DFT results

When tetragonal Nb$_{2}$RuPt$_{3}$Si$_{4}$ in No. 115 (at 15 GPa) is calculated with r²SCAN, the volume is 15 Å³ per atom. When orthorhombic ScZrAg$_{6}$ in No. 25 is calculated with r²SCAN, the shear modulus is 38.0 GPa, the Young's modulus is 102 GPa, the Poisson ratio is 0.34, the density is 8.94 g/cm³, the hydrostatic bulk modulus is 109 GPa and the universal anisotropy index is 0.45. When zinc-blende GaSb in F-43m (+2.4% biaxial strain in the (111) plane) is calculated with r²SCAN (remark: without LO-TO splitting), the highest zone-center phonon is 219 cm⁻¹. When unstrained GaSb (zinc blende, F-43m) is measured, the highest zone-centre phonon is 225.6 cm⁻¹ (Raman scattering). When tetragonal Ca$_{4}$GeP$_{4}$ in No. 137 (temp. 600 K) is calculated with r²SCAN, the median free path (heat carriers) is 24 nm, the median speed (heat carriers) is 3.2 km/s and the median lifetime (heat carriers) is 6.7 ps.